Interstitial O in thoreaulite (SnTa2O6) (at the chemical potential limit most favorable to the defect) was studied in r2SCAN with HSE06 band edges (remark: further charges may be stable), where its formation energy in the 0 charge state with the Fermi level at the valence band maximum equals 2.13 eV and its formation energy in the -2 charge state with the Fermi level at the valence band maximum equals 5.29 eV.

Within r2SCAN+rVV10, Rb3KS2 [P-4m2] (at T = 300 K) is found to have an intragranular κ_lat along the a axis (grain size 100 nm) of 1.4 W/m·K, a b-axis κph within one 100 nm crystallite of 1.4 W/m·K and a c-axis lattice thermal conductivity of a single 100 nm grain of 1.3 W/m·K.

A chemically disordered alloy of GdCr0.25V0.75O3 [Pnma] was studied in HSE06, where its computed energy band gap equals 2.4 eV.

amorphous Ge23Te40Se37 was studied in r2SCAN+rVV10 (remark: a learned potential made the glass), where its harmonic lattice specific heat CV at 500 K equals 0.253 J g⁻¹ K⁻¹ and its harmonic lattice specific heat CV at 600 K equals 0.254 J g⁻¹ K⁻¹.

Ti6CuTe2 [P-62m] was studied in PBEsol, where its DOS within ~0.4 eV of EF equals 0.884 states/eV per atom.

K2Li4BiSb [Pmm2] (-0.75% uniaxial strain along [001]) was studied in r2SCAN (remark: without LO-TO splitting), where its highest optical phonon frequency at Γ equals 392 cm-1.

PbGa2O4 [Ama2] was studied in HSE06, where its computed energy band gap equals 4.8 eV.

N-type conduction in Cd3BeS4 [I-42m] was studied in HSE06+SOC, where its Seebeck coefficient (1e+18 cm⁻³ doping, 300 K) equals -296 uV/K, its Seebeck coefficient (1e+19 cm⁻³ doping, 300 K) equals -123 uV/K and its Seebeck coefficient (1e+20 cm⁻³ doping, 300 K) equals -32 uV/K.

ScAu3Al2 [P4/mmm] was studied in PBEsol, where its atomic volume equals 17 Å³/atom.

F-43m BN(110) on I-42d ZnSnSb2(110) was studied in r2SCAN+rVV10, where its work of separation W_sep equals 0.328 J m⁻², its shortest nearest-neighbour distance across the interface equals 2.26 Å and its potential step due to the interface dipole equals 0.448 eV.

LiAuGa2Se4 [I-4] was studied in r2SCAN, where its ab-plane effective electron mass equals 0.14 m0 and its conduction-band effective mass along c equals 0.16 m0.

Within r2SCAN+SOC, MnTeO4 [P21/c] is found to have a magneto-crystalline anisotropy energy density K_MCA of 0.40 MJ/m³ and a MCA energy of 0.18 meV per magnetic atom.

Ru [Fm-3m] was studied in LDA, where its atomic volume equals 13 Å³/atom. In experiments on Ru (P63/mmc), the volume is 13.57 Å³/atom (diffraction).

AgInF6 [R-3] was studied in r2SCAN, where its bulk modulus B equals 32 GPa.

W2MoMnB4 [Pmm2] was studied in r2SCAN, where its unscreened intraband plasma energy equals 4.84 eV, its unscreened plasma energy (minimum over polarisation directions) equals 4.34 eV, its −ε1/ε2 at 633 nm equals 0.04, its opaque-surface solar absorptance α_sol equals 39 %, its light transmittance τv of a 10 nm layer equals 20 % and its width of the hyperbolic region equals 0.00 eV.

C22H30MgO10 [P-1] was studied in HSE06, where its computed min. direct gap equals 4.47 eV and its computed band gap with SOC equals 4.47 eV.

Within r2SCAN+rVV10, TaS2 (0001) (P63/mmc) on a MgAu (110) (Pm-3m) substrate, fit 3 is found to have a work of separation W_sep of 1.38 J m⁻², a shortest nearest-neighbour distance across the interface of 2.46 Å and a work function of TaS2 minus that of MgAu of 1.85 eV.

P42/mnm Bi2MgO6(110) on P-3m1 Ba3MgNb2O9(11-20) was studied in r2SCAN+rVV10, where its work of separation W_sep equals 1.38 J m⁻², its shortest nearest-neighbour distance across the interface equals 2.07 Å and its potential step due to the interface dipole equals 1.05 eV.

Within r2SCAN, Mg2CrH6 [Fm-3m] is found to have an average Bader volume of Mg of 5.8 Å3, an average Bader volume of Cr of 11.1 Å3 and an average Bader volume of H of 8.2 Å3.

Tb3Cu4Sn4 [Immm] was studied in r2SCAN, where its atomic volume equals 21 Å³/atom.

Au on the Ag site in Mo7Ag [C2/m] (1/4 substitution) was studied in HISS, where its DOS within ~0.4 eV of EF equals 0.444 states/eV per atom.

NiAs-type PtSn [P63/mmc] was studied in PBEsol, where its DOS within ~0.2 eV of EF equals 0.366 states/eV per atom, its mean Fermi velocity ⟨vF⟩ equals 9.685 10⁵ m/s, its ħω_p (directional average) equals 7.291 eV, its ħω_p,ab equals 7.948 eV, its c-axis Drude plasma frequency equals 5.754 eV and its orientation-averaged ρλ product equals 10.14 10⁻¹⁶ Ω m².

Within r2SCAN, Mg3Ru2RhSn3 [P-62m] is found to have a reflectivity at 450 nm of 36 %, a reflectivity at 550 nm of 44 %, a reflectivity at 633 nm of 50 % and a reflectivity at 650 nm of 51 %.

Within r2SCANh, ThVO4 [I41/amd] is found to have a formation enthalpy of -3.4 eV per atom.

Within r2SCAN+SOC, a neutral Mo-on-W antisite defect in WMo3C4 [Pmn21] (32-atom cell, μi = μi(pure element)) (remark: doubtful: it includes the strain energy of another functional's geometry) is found to have a ΔEf of 0.0 eV.

RbNaBe2P2 [P4mm] was studied in r2SCAN+D4, where its formation enthalpy equals -0.5 eV per atom.

Ta3Ir4Zn [P4/mmm] was studied in r2SCAN, where its Ir–Zn nearest-neighbor distance equals 2.65 Å and its Ta–Ir nearest-neighbor distance equals 2.72 Å.

The (010) surface plane of trimanganese silicide [Pmmn] (terminated by a half layer of MnSi, with 2 Mn beneath) was studied in r2SCAN, where its work function equals 4.3 eV.

Within r2SCAN+SOC, Ba3Bi2Te2S4 [R-3m] (remark: The undoped crystal's own electrons and holes change the coefficient by 10 μV/K or more up to 10¹⁸ per cm³ at 300 K, up to 10¹⁹ at 600 K and up to 10²⁰ at 900 K, and the second set's often at heavier doping and lower temperature too. Those values, of which some even have their sign reversed, hang on the gap, and on giving electrons and holes the same relaxation time. r2SCAN usually makes a gap too narrow. HSE06 gives these bands a gap of 0.33 eV) is found to have an a-axis Seebeck coefficient αa (undoped, T = 300 K) of -193 uV/K, an a-axis Seebeck coefficient αa (undoped, T = 600 K) of -145 uV/K and an a-axis Seebeck coefficient αa (undoped, T = 900 K) of -126 uV/K.

Li (110) (Im-3m) on a ZrTe (10-11) (P-6m2) substrate, fit 3 was studied in r2SCAN+rVV10, where its shortest nearest-neighbour distance across the interface equals 2.67 Å and its work function of Li minus that of ZrTe equals -0.0134 eV.

Within r2SCAN, Fe3Pd6Pt [P21/m] is found to have a formation enthalpy of -0.1 eV per atom.

TaVSe5 [P-1] was studied in PET-OMAD-S (machine-learned potential), where its atomic volume equals 21 Å³/atom.